DFT results

With PBE, we obtain for double perovskite barium nickel tungstate a calculated least direct gap of 1.60 eV. In the lab, it shows a band gap of 3.2 eV (powder, UV-visible diffuse reflectance).